Simulation summary

Formula & Symmetry & Functional & Remark & Result & lab value \\
\hline
GaSbTe3 & P2_1/m, no. 11 & r2SCAN+rVV10 & - & bandgap pressure coefficient α_P -162 meV/GPa; calculated band gap volume deformation potential 3.05 eV; calculated V(∂E_g^dir/∂V) 3.28 eV; bulk modulus under hydrostatic loading 18.8 GPa & - \\
LuVO4 & Cmcm, no. 63 & DFT (r2SCAN) & - & bandgap pressure coefficient α_P 0.8 meV/GPa; calculated band gap volume deformation potential -0.06 eV; calculated V(∂E_g^dir/∂V) -0.06 eV; bulk modulus under hydrostatic loading 73.3 GPa & LuVO4 (I41/amd): pressure slope of the gap = 18.9 meV/GPa (by optical absorption, on a single crystal), bulk modulus = 147 GPa (powder, high-pressure X-ray diffraction in methanol-ethanol) \\
Ni2TiO4 & Fd-3m, no. 227 & r2SCAN+U & - & bandgap pressure coefficient α_P -4.6 meV/GPa; calculated band gap volume deformation potential 0.91 eV; calculated V(∂E_g^dir/∂V) 0.42 eV; logarithmic volume derivative of the magnetic moment 0.00; bulk modulus under hydrostatic loading 196 GPa & - \\
Cu2CdGeSe4 & Pc, no. 7 & DFT (r2SCAN) & - & bandgap pressure coefficient α_P 45.1 meV/GPa; calculated band gap volume deformation potential -2.82 eV; calculated V(∂E_g^dir/∂V) -2.82 eV; bulk modulus under hydrostatic loading 62.4 GPa & - \\
C7H6NNaO3S2 & P212121 & r2SCAN+rVV10 & - & bandgap pressure coefficient α_P -80.6 meV/GPa; calculated band gap volume deformation potential 1.14 eV; calculated V(∂E_g^dir/∂V) 1.14 eV; bulk modulus under hydrostatic loading 14.2 GPa & - \\
Fe5(PO4)4 & P-1, no. 2 & r2SCAN+U & - & bandgap pressure coefficient α_P -6.7 meV/GPa; calculated band gap volume deformation potential 0.49 eV; calculated V(∂E_g^dir/∂V) 0.43 eV; logarithmic volume derivative of the magnetic moment 0.02; bulk modulus under hydrostatic loading 73.2 GPa & - \\
beta-OsP4 & - & DFT (r2SCAN) & - & bandgap pressure coefficient α_P 4.6 meV/GPa; calculated band gap volume deformation potential -0.79 eV; bulk modulus under hydrostatic loading 173 GPa & - \\
Eu(OH)Cl & P6_3mc, no. 186 & DFT (r2SCAN) & - & bandgap pressure coefficient α_P 36.3 meV/GPa; calculated band gap volume deformation potential -1.50 eV; calculated V(∂E_g^dir/∂V) -1.61 eV; logarithmic volume derivative of the magnetic moment 0.00; bulk modulus under hydrostatic loading 41.2 GPa & - \\
perovskite HoCrO3 & - & r2SCAN+U & 4f levels left out; 4f moments left out & bandgap pressure coefficient α_P 3.0 meV/GPa; calculated band gap volume deformation potential -0.65 eV; logarithmic volume derivative of the magnetic moment 0.25; bulk modulus under hydrostatic loading 212 GPa & - \\
Tl2OsBr6 & I4/mmm, no. 139 & r2SCAN+rVV10 & - & bandgap pressure coefficient α_P -48.5 meV/GPa; calculated band gap volume deformation potential 1.15 eV; calculated V(∂E_g^dir/∂V) 0.72 eV; logarithmic volume derivative of the magnetic moment 0.33; bulk modulus under hydrostatic loading 23.7 GPa & - \\
Sr3Sc2O6 & I4/mmm, no. 139 & DFT (r2SCAN) & - & bandgap pressure coefficient α_P 14.4 meV/GPa; calculated band gap volume deformation potential -1.62 eV; calculated V(∂E_g^dir/∂V) -1.62 eV; bulk modulus under hydrostatic loading 113 GPa & - \\
C8H15AlN4O8P2 & P-1, no. 2 & r2SCAN+rVV10 & - & bandgap pressure coefficient α_P -21.4 meV/GPa; calculated band gap volume deformation potential 0.44 eV; calculated V(∂E_g^dir/∂V) 0.42 eV; bulk modulus under hydrostatic loading 20.6 GPa & - \\
Ba4RhIr2O10 & Cmc2_1, no. 36 & DFT (r2SCAN) & - & bandgap pressure coefficient α_P 3.1 meV/GPa; calculated band gap volume deformation potential -0.33 eV; calculated V(∂E_g^dir/∂V) -0.82 eV; logarithmic volume derivative of the magnetic moment 0.43; bulk modulus under hydrostatic loading 105 GPa & - \\
C18H28N2O2 & P-1, no. 2 & r2SCAN+rVV10 & - & bandgap pressure coefficient α_P -46.4 meV/GPa; calculated band gap volume deformation potential 0.54 eV; calculated V(∂E_g^dir/∂V) -0.09 eV; bulk modulus under hydrostatic loading 11.6 GPa & - \\
SrSnF6 & Fm-3m & DFT (r2SCAN) & - & bandgap pressure coefficient α_P 88.0 meV/GPa; calculated band gap volume deformation potential -4.56 eV; calculated V(∂E_g^dir/∂V) -4.56 eV; bulk modulus under hydrostatic loading 51.8 GPa & - \\
KNaZnO2 & C2/c, no. 15 & DFT (r2SCAN) & - & bandgap pressure coefficient α_P 56.6 meV/GPa; calculated band gap volume deformation potential -3.38 eV; calculated V(∂E_g^dir/∂V) -3.38 eV; bulk modulus under hydrostatic loading 59.6 GPa & - \\
CeHS & P6_3/mmc, no. 194 & DFT (r2SCAN) & - & bandgap pressure coefficient α_P -62.9 meV/GPa; calculated band gap volume deformation potential 5.12 eV; calculated V(∂E_g^dir/∂V) 5.11 eV; logarithmic volume derivative of the magnetic moment 0.10; bulk modulus under hydrostatic loading 81.4 GPa & - \\
C17H11CoN3O4 & Pc, no. 7 & r2SCAN+rVV10 & - & bandgap pressure coefficient α_P -34.6 meV/GPa; calculated band gap volume deformation potential 0.69 eV; calculated V(∂E_g^dir/∂V) 0.69 eV; logarithmic volume derivative of the magnetic moment -0.01; bulk modulus under hydrostatic loading 20.0 GPa & - \\
RbAcPdO3 & C2/m, no. 12 & DFT (r2SCAN) & - & bandgap pressure coefficient α_P -0.3 meV/GPa; calculated band gap volume deformation potential 0.02 eV; calculated V(∂E_g^dir/∂V) -1.05 eV; bulk modulus under hydrostatic loading 65.1 GPa & - \\
C5H9Cl5MoNO2 & P2_1, no. 4 & r2SCAN+rVV10 & - & bandgap pressure coefficient α_P -17.8 meV/GPa; calculated band gap volume deformation potential 0.23 eV; calculated V(∂E_g^dir/∂V) 0.69 eV; logarithmic volume derivative of the magnetic moment 0.00; bulk modulus under hydrostatic loading 13.2 GPa & - \\
Ag2BeGeO4 & I-4, no. 82 & DFT (r2SCAN) & - & bandgap pressure coefficient α_P 4.5 meV/GPa; calculated band gap volume deformation potential -0.57 eV; calculated V(∂E_g^dir/∂V) -0.92 eV; bulk modulus under hydrostatic loading 128 GPa & - \\
Y2Cr2O7 & I4_1/a, no. 88 & r2SCAN+U & - & bandgap pressure coefficient α_P -5.1 meV/GPa; calculated band gap volume deformation potential 1.07 eV; calculated V(∂E_g^dir/∂V) 0.37 eV; logarithmic volume derivative of the magnetic moment 0.60; bulk modulus under hydrostatic loading 209 GPa & - \\
Ce(HPO3)2 & P-3m1, no. 164 & r2SCAN+rVV10 & - & bandgap pressure coefficient α_P 10.9 meV/GPa; calculated band gap volume deformation potential -0.24 eV; calculated V(∂E_g^dir/∂V) -0.31 eV; bulk modulus under hydrostatic loading 21.7 GPa & - \\
spinel MgSc2Se4 & - & DFT (r2SCAN) & - & bandgap pressure coefficient α_P -19.2 meV/GPa; calculated band gap volume deformation potential 1.21 eV; calculated V(∂E_g^dir/∂V) 1.21 eV; bulk modulus under hydrostatic loading 62.9 GPa & - \\